Calculated properties

Within HSE06, C<sub>11</sub>H<sub>13</sub>N<sub>3</sub>O<sub>3</sub> in P-1 is found to have a calculated band gap E<sub>g</sub> of 5.01 eV.

In<sub>2</sub>O<sub>9</sub>Sc<sub>4</sub> in P-3c1 was studied in r2SCAN, where its vibrational frequency with the highest IR intensity equals 412 cm^-1, its I<sub>IR</sub> of the strongest band equals 3089 km/mol, its total integrated IR intensity equals 15153 km/mol and its highest polar longitudinal optical phonon frequency equals 692 cm^-1.

The Cd_Mg–Mg_Cd double antisite in CdMgTe<sub>2</sub> in I-42d (charge: 0) was studied in r2SCAN+rVV10, where its total energy change on exchanging the positions of two nearby atoms equals 0.00 eV.

GeNb<sub>8</sub>Sn<sub>2</sub> in C2/m was studied in r2SCAN, where its volume equals 18.4 Å³/atom.

Within HSE06, a substitutionally disordered alloy of Al<sub>0.969</sub>B<sub>0.031</sub>As in F-43m is found to have a calculated band gap in the presence of spin-orbit coupling of 1.96 eV, a smallest vertical energy gap at the Brillouin-zone points calculated of 2.86 eV and a calculated band gap bowing parameter of 1.28 eV.

PdS in P6<sub>3</sub>/mmc was studied in PBEsol, where its volume equals 15.7 Å³/atom. Experimentally, PdS (P42/m) has a volume of 17.08 Å³/atom (diffraction).

AlCaF<sub>6</sub>Li in P-31c was studied in r2SCAN, where its CBM effective mass equals 0.60 m0.

La<sub>2</sub>NiRh<sub>4</sub>Sb<sub>3</sub> in P-4m2 was studied in r2SCAN, where its density of states at the Fermi energy equals 0.66 per eV per atom.